DFT results

[r²SCAN+rVV10 with HSE06 band edges] Bi2Mg2Ba (P-3m1), Bi vacancy defect, in the growth limit that most favours this defect (remark: further charges may be stable): defect formation energy at the valence band maximum (q = +2) = 1.09 eV, defect formation energy at the valence band maximum (q = +1) = 1.07 eV, defect formation energy at the valence band maximum (q = 0) = 2.19 eV
[r²SCAN+rVV10] triclinic niobium trisulfide: net spin moment = 0.00 μ_B/atom
[r²SCAN] Mg2AsN3 (Cmc21), at 600 K: phonon frequency at which cumulative κ_lat reaches 50% of the total = 105 1/cm, phonon frequency at which cumulative κ_lat reaches 90% of the total = 271 1/cm
[r²SCAN] Bi2PtTi6 (P-62m): ρλ along the worst axis = 68.8 ×10⁻¹⁶ Ω m²
[r²SCAN] GaNi5S (P4/mmm): Ni 3d orbital occupancy per atom = 8.9, centre of gravity of the occupied Ni 3d states with respect to the Fermi energy = -2.27 eV, Ga 4s orbital occupancy per atom = 1.3, centre of gravity of the occupied Ga 4s states with respect to the Fermi energy = -8.07 eV, Ga 4p orbital occupancy per atom = 2.6, centre of gravity of the occupied Ga 4p states with respect to the Fermi energy = -4.45 eV
[HSE06 with spin–orbit coupling] Pt3Sc2Si2 (Pbam): intrinsic electrical conductivity in the c direction divided by the relaxation time at 300 K = 83 ×10¹⁸ per Ω m s, intrinsic electrical conductivity in the c direction divided by the relaxation time at 600 K = 86 ×10¹⁸ per Ω m s, intrinsic electrical conductivity in the c direction divided by the relaxation time at 900 K = 91 ×10¹⁸ per Ω m s
[r²SCAN] WZn3N4 (I-42m), N-site P, site fraction 1/16: a-axis lattice constant = 4.669 Å, length of lattice vector c = 9.210 Å, average distance from the dopant site to its 4 nearest neighbors = 2.263 Å, change in average atomic volume = 3.431 %
[r²SCAN] RhRu3Zr4 (Pmmm): formation energy from the elements = -0.73 eV per atom
[r²SCAN+U] SrNiO3 (P63mc): atomic volume = 12.0 Å^3/atom
[GGA-PBEsol] CrV (Pm-3m), in the VMo lattice: computed bandgap = 0.00 eV
[r²SCAN+rVV10] RhGa2Al6 (P-62m): average DOS within approximately ±0.2 eV of the Fermi level = 0.245 states/eV per atom
[r²SCAN] InBa (Pmma): atomic volume = 37.1 Å^3/atom
[r²SCAN+rVV10] C16H10Br12 (P-1): modulus of rigidity (G) = 6.6 GPa, modulus of elasticity = 16.6 GPa, Poisson's ratio ν = 0.26, density = 3.05 g/cm³, bulk modulus of elasticity = 11.6 GPa, A^U = 0.43
[HSE] AlHg2AgTe4 (I-42m): computed lowest direct bandgap = 0.92 eV, density = 6.58 g/cm³, ΔE vs. competing phases = 3 meV/atom
[r²SCAN] B33 NiZr: ħω_p (intraband, unscreened) = 3.68 eV, minimum unscreened ħω_p over polarizations = 3.30 eV, lowest plasmon frequency = 15.49 eV, solar-weighted absorptance of an optically thick sample = 41 %, visible transmittance T_vis at a film thickness of 10 nm = 22 %, width of the hyperbolic frequency range = 0.00 eV
[r²SCAN] MoNaLiO4 (I-4): ε(0) = 4.6
[r²SCAN+rVV10] TcCs2I5Br (I4mm): E above hull = 6 meV/atom, E_coh per atom = 2.94 eV per atom, density = 4.98 g/cm³, formation energy with SOC = -1.046 eV per atom
[r²SCAN] GaPt3Pd (Cmcm): magnitude of the Ga quadrupole coupling constant = 10.2 MHz, highest nuclear quadrupole resonance frequency of gallium = 5.16 MHz
[r²SCAN] InTiTaO6 (P-31c): magnitude of the Ti quadrupole coupling constant = 7.68 MHz, highest nuclear quadrupole resonance frequency of titanium = 1.65 MHz, EFG tensor eigenvalue Vzz for Ta = 14.4 ×10²¹ V/m², asymmetry parameter of the electric field gradient at Ta = 0.00, magnitude of the Ta quadrupole coupling constant = 1100 MHz, highest nuclear quadrupole resonance frequency of tantalum = 236 MHz
[r²SCAN] Ca3Co2Sn7 (Cmmm): EFG tensor eigenvalue Vzz for Co = 2.14 ×10²¹ V/m², asymmetry parameter of the electric field gradient at Co = 0.47, magnitude of the Co quadrupole coupling constant = 21.7 MHz, highest nuclear quadrupole resonance frequency of cobalt = 4.56 MHz
[r²SCAN+rVV10] CaAl6(SO4)4(OH)12 (R-3m): root mean square atomic displacement (Ca, ∥ c, 298 K) = 0.085 Å, root mean square atomic displacement (Ca, ⊥ c, 298 K) = 0.131 Å, root mean square atomic displacement (Al, ∥ c, 298 K) = 0.081 Å, root mean square atomic displacement (Al, ⊥ c, 298 K) = 0.064 Å, root mean square atomic displacement (H, ∥ c, 298 K) = 0.170 Å, root mean square atomic displacement (H, ⊥ c, 298 K) = 0.142 Å
[r²SCAN] alpha-Pb3V2O8 (C2): atomic volume = 15.3 Å^3/atom [observed: Pb3V2O8 (R-3m): volume = 16.27 Å³/atom (diffraction)]
[r²SCAN+U] Ac2FeRhO6 (P21/c): density-of-states mass of conduction electrons = 3.3 m_e, effective density of states in the conduction band at 300 K = 1.5e+20 cm⁻³, energy separation to the next conduction band of the same spin = 0.00 eV, hole effective mass = 3.5 m_e, DOS effective mass m*_DOS (holes) = 5.6 m_e, 300 K effective density of valence-band states NV = 3.3e+20 cm⁻³
[optPBE-vdW] SnZn2Cu4GeSeS3Te4 (Cm) (remark: doubtful: it includes the strain energy of another functional's geometry): formation energy from the elements = -0.29 eV per atom